First-principles data

[HSE06] 4H-SiC (P63mc), Cl on C's site next to P on Si's site (remark: Cl_C–P_Si(+4) may not be converged): net magnetic moment of the defect with charge +4 = 0 μ_B
[r2SCAN] Y7Pt2Se2 (Imm2), (010) surface, ending in Y over Y and Y and, on the other side, ending in YSe2 over Y: average surface energy = 0.90 J m⁻², isotropic part of the mean tensile surface stress = 0.4 N/m
[r2SCAN] monoclinic Ag₂Ca₈In (Cm): bulk resistivity times mean free path along the axis where the product is largest = 37.9 ×10⁻¹⁶ Ω m²
[r2SCAN+rVV10] amorphous Ge48As20S20Se12 (remark: a learned potential made the glass): mass per unit volume = 4.456 g/cm³, modulus of elasticity in tension = 40.230 GPa, mean number of nearest neighbours = 3.157, bond length averaged over all bonds = 2.430 angstrom, formation energy per atom = -0.044 eV/atom
[r2SCAN] orthorhombic Ag₃Al₈Ca₃ (Immm): hyperbolic bandwidth = 0.00 eV, mean ε2 over 800–2500 nm (interband only, no Drude term) = 32
[PBEsol] LaNiCu2 (R-3m): direction-averaged resistivity scaling figure of merit (ρ_0λ) = 10.51 10⁻¹⁶ Ω m², basal-plane ρλ = 8.935 10⁻¹⁶ Ω m², ρ × λ parallel to the c axis = 16.23 10⁻¹⁶ Ω m², Hill-averaged Poisson ratio = 0.395, isotropic aggregate V_P = 3.977 km s⁻¹, isotropic aggregate V_S = 1.660 km s⁻¹
[HSE06] monoclinic palladium diselenide (P2₁/c): calculated E_g^dir = 1.28 eV, calculated band gap including spin-orbit coupling = 1.04 eV [measured: PdSe2 (layered pentagonal, Pbca): band gap = 0.5 eV (optical transmission and reflection)]
[r2SCAN with HSE06 band edges] monoclinic BBaBiS₄ (C2/m), antisite bismuth on the barium sublattice (Bi(Ba)), Δμ at the growth limit of lowest defect ΔH_f (remark: further charges may be stable; From another starting structure this defect rearranged the whole cell, so a lower form exists, its energies are upper limits, and its levels may be wrong): defect formation enthalpy with the Fermi energy at midgap = 0.06 eV